Computed values

orthorhombic FeAl (Cmcm, No. 63); PBEsol; density of states within about 0.2 eV of the Fermi level: 0.558 states/eV per atom; mean Fermi velocity: 3.443 10⁵ m/s; spin polarisation near the Fermi level: -31.26 %; largest spin moment on one atom: 1.690 μB [observed: FeAl (Pm-3m): ordered moment 0 μB (for Fe)]